MnS2 (P-3m1)
functional: HSE06
calculated min. direct gap: 1.03 eV

Au2 I4 Zn1 (I-42m, #121)
functional: HSE06
calculated min. direct gap: 2.07 eV
calculated E_gap with SO coupling: 1.81 eV
calculated minimum direct band gap with spin-orbit coupling: 1.81 eV

O1 S6 Sn2 Sr2 Zn1 (P-42_1m, #113), based on the r2SCAN crystal structure
functional: CAM-B3LYP
calculated min. direct gap: 5.90 eV
experiment: band gap = 3.52 eV (tetragonal)

Bi2NiTiO6 (R3)
functional: HSE06
calculated min. direct gap: 3.76 eV
calculated E_gap with SO coupling: 3.47 eV

poitevinite (CuSO4·H2O)
functional: r2SCAN
calculated min. direct gap: 1.62 eV

C16H15N3O (P-1, #2)
functional: HSE06
calculated min. direct gap: 3.51 eV
calculated E_gap with SO coupling: 3.50 eV

C8H24InPSi2 (P-1)
functional: HSE06
calculated min. direct gap: 5.05 eV
calculated E_gap with SO coupling: 5.02 eV

lithium scandium tungstate (C2/c, #15)
functional: HSE06
calculated min. direct gap: 4.97 eV

Co1 Ir1 Se6 (P-1, #2)
functional: HSE06
calculated min. direct gap: 0.39 eV
calculated E_gap with SO coupling: 0.20 eV
calculated minimum direct band gap with spin-orbit coupling: 0.39 eV

Al1 F6 Rb2 Tl1 (Fm-3m, #225)
functional: HSE06
calculated min. direct gap: 6.64 eV
calculated E_gap with SO coupling: 6.14 eV
calculated minimum direct band gap with spin-orbit coupling: 6.30 eV

Ba2 Bi1 In1 O6 (Fm-3m, #225)
functional: HSE06
calculated min. direct gap: 0.89 eV
calculated E_gap with SO coupling: 0.90 eV
calculated minimum direct band gap with spin-orbit coupling: 0.90 eV

Cs2 Po2 Zn1 (Ibam, #72)
functional: HSE06
calculated min. direct gap: 2.22 eV
calculated E_gap with SO coupling: 1.48 eV
calculated minimum direct band gap with spin-orbit coupling: 1.48 eV

holmium aluminate (Pnma, #62)
functional: HSE06
remark: 4f levels left out
calculated min. direct gap: 7.66 eV
calculated E_gap with SO coupling: 7.57 eV

CaMgGe2O6 (C2/c)
functional: r2SCAN
calculated min. direct gap: 4.18 eV

SrB6 (Pm-3m)
functional: B3LYP
calculated min. direct gap: 1.01 eV
experiment: band gap = 1.0 eV (cubic hexaboride (CaB6 type), 20 K, ARPES)

LiAgC2 (P-6m2)
functional: r2SCAN
calculated min. direct gap: 2.49 eV